{"compound": "YIn2GaBr6", "space_group": "R3", "method": "r²SCAN + spin-orbit coupling", "spin-orbit-induced spin splitting in the valence band [meV]": 0.00, "spin-splitting parameter α of the valence band [eV Å]": 0.06, "conduction-band spin splitting [meV]": 38}
{"compound": "monoclinic LiVO3", "space_group": "C2/c", "method": "r²SCAN+rVV10", "E_form [eV/atom]": -2.5}
{"compound": "GaAlO3", "space_group": "R32", "system": "holes", "method": "r²SCAN + spin-orbit coupling", "thermopower S with 1e+18 carriers/cm³ at 300 K [μV K⁻¹]": 745, "thermopower S with 1e+19 carriers/cm³ at 300 K [μV K⁻¹]": 547, "thermopower S with 1e+20 carriers/cm³ at 300 K [μV K⁻¹]": 350, "thermopower S with 1e+21 carriers/cm³ at 300 K [μV K⁻¹]": 165}
{"compound": "YIr2 on GaN(10-10)", "method": "r²SCAN with HSE06 band edges", "remark": "this method failed its lab check", "Ec − EF at the interface [eV]": 1.55, "EF − Ev at the interface [eV]": 1.60}
{"compound": "Cs2PbSe2", "space_group": "P2_1/c", "method": "r²SCAN+rVV10", "E_form [eV/atom]": -1.1}
{"compound": "Rh7Bi4S4", "space_group": "C2/m", "method": "r²SCAN+rVV10", "bulk modulus B0 [GPa]": 129}
{"compound": "CdGa2GeO6", "space_group": "R3", "method": "hybrid DFT (HSE06)", "calculated band-gap energy [eV]": 3.6}
{"compound": "Ni3Bi2Se2", "space_group": "R-3m", "method": "DFT (r2SCAN)", "R(450 nm) [%]": 57, "R(550 nm) [%]": 59, "R(633 nm) [%]": 57, "R(650 nm) [%]": 57}
{"compound": "monazite-type SrCrO4", "system": "holes", "method": "r²SCAN + spin-orbit coupling", "remark": "The holes are so heavy that they may hop rather than move in bands, which the calculation assumes", "thermopower S with 1e+18 carriers/cm³ at 900 K [μV K⁻¹]": 843, "thermopower S with 1e+19 carriers/cm³ at 900 K [μV K⁻¹]": 645, "thermopower S with 1e+20 carriers/cm³ at 900 K [μV K⁻¹]": 446, "thermopower S with 1e+21 carriers/cm³ at 900 K [μV K⁻¹]": 249}
{"compound": "Rb4BiPu3Se8", "space_group": "R-3m", "method": "r²SCAN+rVV10", "conduction-band effective mass [m_e]": 18.00}
{"compound": "Be2SnGeSb4", "space_group": "I-4", "method": "DFT (r2SCAN)", "calculated band-gap energy [eV]": 0.2}
{"compound": "RaIn2O4", "space_group": "P2_1/m", "method": "DFT (r2SCAN)", "Vzz(Ra) [×10²¹ V/m²]": -16.5, "asymmetry parameter of the electric field gradient at Ra": 0.33}
{"compound": "InSbF4", "space_group": "P21/c", "method": "r²SCAN+rVV10", "hull distance [meV per atom]": 171, "cohesive energy [eV/atom]": 3.78, "D_calc [g cm⁻³]": 4.95, "SOC-corrected formation energy [eV/atom]": -2.270}
{"compound": "SrMnTi(PO4)3", "space_group": "Cc", "method": "r²SCAN+U", "me* at 5° from the (100) plane normal [m_e]": 0.74, "me* at 5° from c [m_e]": 3.6, "electron effective mass along [010] [m_e]": 5.0}
{"compound": "InAlP2", "space_group": "I-42d", "system": "temperature: 300", "method": "Boltzmann equation in r²SCAN+rVV10", "direction-averaged lattice thermal conductivity κL at 300 K from dispersion-corrected r2SCAN [W/(m·K)]": 28.6, "lowest principal lattice thermal conductivity at 300 K from the phonon Boltzmann equation with r2SCAN force constants [W/(m·K)]": 27.99, "highest-to-lowest directional ratio of lattice thermal conductivity κl at 300 K obtained by solving the BTE with r2SCAN force constants": 1.03, "mean fractional phonon linewidth at T = 300 K from r²SCAN Boltzmann transport calculations [%]": 0.58, "off-diagonal fraction κOD/κL at 300 K (BTE, r2SCAN) [%]": 0.52}
{"compound": "V5Mo2", "space_group": "C2/m", "method": "DFT (r2SCAN)", "elastic tensor component C44 [GPa]": 43.4, "elastic tensor component C55 [GPa]": 49.2, "elastic tensor component C66 [GPa]": 79.8, "elastic tensor component C15 [GPa]": -13.7, "elastic tensor component C25 [GPa]": -9.7, "elastic tensor component C35 [GPa]": 25.8}
{"compound": "PbMnPuO5", "space_group": "P-1", "method": "r²SCAN+U", "average Bader charge of Pb [e]": 1.42, "average Bader charge of Mn [e]": 1.59, "average Bader charge of Pu [e]": 2.66, "average Bader charge of O [e]": -1.14}
{"compound": "NiAs-type PtBi", "space_group": "P63/mmc", "system": "(10-10) surface, ending in Bi over 2 Pt", "method": "DFT (r2SCAN)", "surface energy γ [J/m^2]": 0.6}
{"compound": "PrMgPt", "space_group": "P-62m", "method": "DFT (r2SCAN)", "Pr-projected ⟨ωph⟩ [cm^-1]": 95, "Mg-projected ⟨ωph⟩ [cm^-1]": 220, "Pt-projected ⟨ωph⟩ [cm^-1]": 73}
{"compound": "NdPt3B", "space_group": "P4mm", "method": "DFT (r2SCAN)", "elastic tensor component C11 [GPa]": 262, "elastic tensor component C12 [GPa]": 159, "elastic tensor component C13 [GPa]": 142, "elastic tensor component C33 [GPa]": 263, "elastic tensor component C44 [GPa]": 56.6, "elastic tensor component C66 [GPa]": 116}
{"compound": "TiIrPt2", "space_group": "P4/mmm", "method": "DFT-PBEsol", "softest optical mode frequency at q = 0 (negative if unstable) [cm^-1]": 119.8, "ρab (phonon-limited, 300 K) [micro-ohm cm]": 19.74, "c-axis resistivity due to electron-phonon scattering at 300 K [micro-ohm cm]": 14.37, "λ": 0.323, "electron MFP at 300 K [nm]": 7.459}
{"compound": "K4Ag3SnF14", "space_group": "R-3m", "method": "DFT (r2SCAN)", "net spin moment [μ_B/atom]": 0.0}
{"compound": "Mo3Ta2NbC6", "space_group": "P-3m1", "method": "PET-OMAD-S (machine-learned potential)", "Hill-averaged shear modulus GH [GPa]": 149.4, "VRH Young's modulus [GPa]": 387.2, "elastic tensor component C11 [GPa]": 507.7, "elastic tensor component C12 [GPa]": 207.7, "elastic tensor component C13 [GPa]": 239.0, "elastic tensor component C33 [GPa]": 459.5}
{"compound": "HfSnSi2CGe3", "space_group": "Cm", "method": "DFT-PBEsol", "softest optical mode frequency at q = 0 (negative if unstable) [cm^-1]": 56.88}
{"compound": "PrBi2O4I", "space_group": "P4/mmm", "method": "DFT (r2SCAN)", "E_form [eV/atom]": -2.0}
{"compound": "MnNiPdGa", "space_group": "F-43m", "method": "DFT (r2SCAN)", "number of 4s electrons per gallium atom in filled states": 1.3, "occupied Ga 4s band center relative to the Fermi level [eV]": -7.47, "number of 4p electrons per gallium atom in filled states": 2.7, "occupied Ga 4p band center relative to the Fermi level [eV]": -3.84}
{"compound": "KOH·H2O", "space_group": "P21/c", "method": "DFT (r2SCAN)", "one-dimensional r.m.s. amplitude of vibration of potassium atoms at 298 K [Å]": 0.150, "one-dimensional r.m.s. amplitude of vibration of oxygen atoms at 298 K [Å]": 0.158, "one-dimensional r.m.s. amplitude of vibration of hydrogen atoms at 298 K [Å]": 0.181}
{"compound": "K2TaNbO6", "space_group": "Imm2", "system": "(010) biaxial strain, ε = -2%", "method": "DFT-PBEsol", "softest optical mode frequency at q = 0 (negative if unstable) [cm^-1]": -178.6, "n∞ (orientational average)": 2.420, "expt.": "KTa0.5Nb0.5O3 (alloy): refractive index 2.275 (film, at 488 nm)"}
{"compound": "GeS2", "space_group": "P4_2/nmc", "system": "under 1 GPa", "method": "rVV10", "V/N [Å3/atom]": 22, "expt.": "GeS2 (I-42d) at ambient pressure: volume 22.88 Å³/atom (diffraction)"}
{"compound": "MoAl", "space_group": "Fd-3m", "method": "r²SCAN+D3(BJ)-ATM", "density of states within about 0.2 eV of the Fermi energy [states/eV per atom]": 0.245}
{"compound": "NaPtCd2", "space_group": "Fm-3m", "method": "DFT (r2SCAN)", "σ_abs/V for a small spherical nanoparticle in water at λ = 400–700 nm [μm²/μm³]": 26, "σ_abs/V for a small spherical nanoparticle in water at λ = 700–1350 nm [μm²/μm³]": 2.5}
{"compound": "Ba2CuTeO6", "space_group": "I4/mmm", "method": "DFT (r2SCAN)", "spacing between the uppermost valence band and the next one of like spin [eV]": 0.04}